DFT results

Ga4 S3 Se1 (P-6m2), Zn replacing Ga (site 4 of 4), 1 in 24 | r2SCAN+D3(BJ) | lattice constant a: 3.635 Å | lattice constant c: 30.94 Å | mean distance from the doped site to its 4 nearest neighbours: 2.353 Å | change in volume per atom: -0.748 %
Hf1 W2 (P6_3/mmc), Ta replacing W (6-fold site), 1 in 24 | DFT-r2SCAN | lattice constant a: 5.399 Å | lattice constant c: 8.685 Å | mean distance from the doped site to its 6 nearest neighbours: 2.715 Å | change in volume per atom: 0.381 %
Cs1 Cu1 S3 Zr1 (Cmcm) | DFT-PBE | lattice constant a: 3.804 Å | lattice constant b: 15.655 Å | lattice constant c: 9.866 Å [measured: a = 3.781 Å (single crystal, 293 K, single-crystal X-ray diffraction, on the paper's own axes)]
In2 S1 Sn1 (I-42d) | DFT-r2SCAN | lattice constant a: 6.233 Å | lattice constant c: 12.79 Å | density: 5.085 g/cm³ | mean distance to the nearest neighbour: 2.694 Å | mean distance from Sn to its 4 nearest neighbours: 2.783 Å